Tl5Te3 [I4/mcm]
functional: r2SCAN+rVV10
density: 8.82 g/cm³
energy above competing phases: 35 meV/atom
cohesive energy: 2.71 eV/atom
states at Fermi level: 0.37 per eV per atom
expt.: density = 9.29 g/cm³ (Cr5B3 type, X-ray density, X-ray diffraction)

ScCsF4 [P4/mmm]
functional: r²SCAN
density: 3.78 g/cm³
energy above competing phases: 8 meV/atom
cohesive energy: 5.26 eV/atom

CdPb2Te3 [P-3m1]
functional: GGA-PBEsol
volume: 31.2 Å³/atom

BiBaO2I [P4/mmm]
functional: r2SCAN+rVV10
magnetic moment: 0.00 μB/atom

FeTiO3 [P1]
functional: r2SCAN+U
formation energy: -2.53 eV/atom
expt.: FeTiO3 (R-3): formation enthalpy = -1237 kJ/mol (298 K, Kubaschewski's thermochemical tables)

TaNbSe2Te2 [Cm], sheet, 2 layers
functional: PBE+D3(BJ)
cleavage energy: 0.65 J/m2

VO [Pmmn]
functional: r2SCAN+rVV10
density: 5.78 g/cm³
cohesive energy: 6.17 eV/atom
expt.: VO (Fm-3m): density = 5.5 g/cm³, cohesive energy = 1195 kJ/mol (heats of formation)

KBrF [I4/mmm]
functional: HSE
computed band gap: 3.19 eV

Y2MgAu2 [P4/mbm]
functional: GGA-PBE
density: 8.25 g/cm³
energy above competing phases: 17 meV/atom
cohesive energy: 3.96 eV/atom
states at Fermi level: 1.02 per eV per atom

rock-salt SrTe [Fm-3m]
functional: LDA
volume: 34.8 Å³/atom

Mg3SiO5 [P4/nmm]
functional: GGA-PBE
volume: 10.7 Å³/atom

InPd6Sm [I4/mmm]
functional: GGA-PBEsol
remark: 4f moments left out
magnetic moment: 0.00 μB/atom

FeU4Si3 [I4/mcm]
functional: r²SCAN
computed band gap: 0.00 eV

Ni3I2O12 [P2]
functional: r²SCAN
density: 5.48 g/cm³
energy above competing phases: 95 meV/atom
cohesive energy: 3.48 eV/atom

Cs4Te2Se3S [P1]
functional: the Wannier-Mott model (on r2SCAN's masses and permittivity)
remark: by the Wannier-Mott model
computed binding energy of the exciton that the optical gap counts: 0.30 eV

V2MnBaAg2O8 [P-3]
functional: r2SCAN+U
remark: the magnetic order is undecided
magnetic moment: 0.36 μB/atom

WMg3N4 [Cmcm]
functional: GGA-PBEsol
volume: 13.4 Å³/atom

PdPt2Si [I4/mcm]
functional: r²SCAN
width of the hyperbolic range of photon energy: 0.00 eV
chroma C*: 5
lightness L*: 80
redness a*: -2
yellowness b*: 5
least plasma energy over polarisations: 2.60 eV

SnSb [R3m]
functional: r2SCAN+rVV10
share of sunlight that a flat surface absorbs: 12 %
plasmonic quality −ε1/ε2 at 633 nm: 2.05
reflectance at 633 nm: 87 %
transmittance of daylight through a film 10 nm thick: 16 %
contrast of the reflectance between polarisations at 633 nm: 1 points
mean ε2 of the transitions between bands from 800 to 2500 nm: 89.1

ThCdK2O4 [P2/m]
functional: r²SCAN
formation energy: -2.38 eV/atom

Ca2NiCN3 [P4/mbm]
functional: r2SCAN+rVV10
density: 3.38 g/cm³
energy above competing phases: 271 meV/atom
cohesive energy: 5.16 eV/atom
states at Fermi level: 0.11 per eV per atom

TaSiC2 [P-4m2]
functional: LDA
volume: 11.9 Å³/atom

NbRuPtIr [P4mm]
functional: r²SCAN
formation energy: -0.23 eV/atom

cubic BaF2 [Fm-3m], +1.2% uniaxial strain along [001]
functional: GGA-PBEsol
lowest optical phonon at the zone centre (negative if imaginary): 181.1 cm⁻¹
mean lattice thermal conductivity at 300 K: 6.213 W/(m K)
lattice thermal conductivity across the c axis at 300 K: 6.197 W/(m K)
lattice thermal conductivity along the c axis at 300 K: 6.245 W/(m K)
mean lattice thermal conductivity at 300 K with a single isotope of each element: 6.227 W/(m K)
expt.: unstrained BaF2 (Fm-3m): thermal conductivity = 11.7 W/(m K), thermal conductivity = 11.3 W/(m K) (single crystal, 303 K), thermal conductivity = 0.109 W/(cm K) (single crystal, 305 K)